Computed values

C12H14CoN4O5Se2 [#2]
functional: r²SCAN+rVV10
volume per atom: 10.6 Å3/atom

Fe2Co3Si [P-3m1], double counting: fixed, bands: pbesol, kelvin: 600
functional: PBEsol+DMFT at 600 K with a fixed double counting
relative DMFT spectral weight of the magnetic ions at the poorer gap edge (taken as 0 for no gap or a gap set by a wide band): 0.00 %

Pb2O3 [#14], +3% uniaxial strain along [100]
functional: DFT (PBEsol)
min. optical phonon freq. at Γ (imag. as negative): 38.14 cm^-1

PaTeI2 [#8]
functional: r²SCAN+rVV10
E above hull: 100 meV atom⁻¹
cohesive energy (E_coh): 4.06 eV/atom
volumetric mass density: 6.50 g/cm3
heat of formation with spin-orbit effects included: -0.992 eV/atom

Ta3NbMn4 [Pmmm]
functional: r2SCAN meta-GGA
avg. Bader charge (Ta): 0.72 e
avg. Bader charge (Nb): 0.79 e
avg. Bader charge (Mn): -0.74 e

Zn2SrAs2 [#164]
functional: r2SCAN meta-GGA
ΔH_f: -0.82 eV/atom

Sr2LaPtO6 [P21/c], at 300 K
functional: r2SCAN meta-GGA
a-axis lattice thermal conductivity of a single 100 nm grain: 1.8 W m-1 K-1
grain-interior phonon thermal conductivity parallel to b at 100 nm grain size: 1.7 W m-1 K-1
lattice thermal conductivity κ_L of an individual 100 nm crystallite along the c axis: 1.9 W m-1 K-1

CdPb2O2Cl2 [#12], p-type carriers
functional: r²SCAN + spin-orbit coupling
highest power factor normalised by the relaxation time at 300 K with a Seebeck coefficient of magnitude no less than 100 microvolts per K: 5.2 ×10¹⁰ W/(m K² s)

LiK3As2O7 [#20]
functional: r²SCAN shifted to the HSE06 gap
long-wavelength refractive index: 1.61
ε_∞: 2.58
RI at 589 nm: 1.62
Δn (long-wavelength limit): 0.012
Δn(589 nm): 0.012
V_d: 56

Nb2V4InSn [Pmmn], (011) surface
functional: r2SCAN meta-GGA
specific surface energy: 1.60 J m⁻²

BeO [#62], compare: structure
functional: RPBE
GGA-RPBE atomic volume: 7.44 Å3/atom
ΔE_f (RPBE): -2.530 eV/atom
measured: BeO (P63mc): volume = 6.90 Å³/atom (diffraction); BeO (hexagonal, P63mc): formation enthalpy = -610.9 kJ/mol (293 K)

CrZn3P4 [P-1]
functional: r²SCAN+rVV10
site magnetic moment (max.): 3.16 μ_B
magnetisation μ_0M: 0.00 T
absolute spin polarisation at the Fermi level: 0.00 %
lowest energy among non-FM spin configurations, referenced to FM: -63.6 meV per magnetic atom

defect chalcopyrite ZnGa2Te4 [I-4], Li on Zn's site
functional: DD-RSH-CAM
acceptor ionization energy (0/−1): 0.05 eV
acceptor level (0/−1) below E_c: 1.92 eV

Ti2LiO4 [#10]
functional: r²SCAN+U
⟨V_Bader⟩(Li): 3.3 Å3
⟨V_Bader⟩(Ti): 7.3 Å3
⟨V_Bader⟩(O): 14.3 Å3

Hg2GeSiP4 [#82], p-type carriers
functional: HSE06 + spin-orbit coupling
S (600 K, doping 1e+18 cm⁻³): 577 uV/K
S (600 K, doping 1e+19 cm⁻³): 384 uV/K
S (600 K, doping 1e+20 cm⁻³): 218 uV/K
S (600 K, doping 1e+21 cm⁻³): 99 uV/K

Ni5Pr [#191], (10-11) facet, terminated by a half layer of Ni, with Ni and PrNi2 beneath
functional: r2SCAN meta-GGA
out-of-plane displacement of outer nickel atoms (positive away from the slab centre): -0.15 Å

GeS2O8 [#12]
functional: r²SCAN+rVV10
shear modulus: 14.2 GPa
tensile modulus: 35.9 GPa
negative ratio of transverse to axial strain: 0.27
volumetric mass density: 3.25 g/cm3
bulk modulus −V(∂P/∂V): 16.7 GPa
universal anisotropy: 13
measured: GeS2O8 (phase not stated): density = 3.92 g/cm³

Mg2AsN3 [#36]
functional: r2SCAN meta-GGA
ΔH_f: -0.66 eV/atom

vertical CdBr2/GaSe heterostructure of monolayers
functional: HSE06 with r²SCAN's spin-orbit shift
calculated band gap of GaSe: 2.98 eV
calculated band gap of CdBr2: 4.38 eV

4Hb-TaS2, -2.25% biaxial strain in the (11-20) plane, other dimensions held
functional: rVV10
remark: without LO-TO splitting
highest phonon wavenumber at q = 0 (without LO–TO splitting): 386 cm^-1
measured: unstrained TaS2 (2H, P63/mmc): highest zone-centre phonon = 400 cm⁻¹ (Raman spectroscopy)

Al3AsSeS2 [#8]
functional: r2SCAN meta-GGA
remark: doubtful: it includes the strain energy of another functional's geometry
ΔH_f: -0.40 eV/atom

K2YCO7P [#11]
functional: r2SCAN meta-GGA
zz component of the C electric-field-gradient tensor in its principal axis system: 2.98 ×10²¹ V/m²
electric field gradient asymmetry η at the carbon nucleus: 0.37
zz component of the P electric-field-gradient tensor in its principal axis system: -1.02 ×10²¹ V/m²
electric field gradient asymmetry η at the phosphorus nucleus: 0.15

Sc2CaTe4 [#10]
functional: HSE06 hybrid DFT
calculated energy band gap: 0.91 eV

MoMg2O4 [#91]
functional: r2SCAN meta-GGA
magnetic transition temperature from mean-field theory (MFT): 527 K
Weiss temperature: -554 K
spin-wave bandwidth: 151 meV
largest spin-wave velocity: 50 km s⁻¹
lowest spin-wave speed c_min: 13 km s⁻¹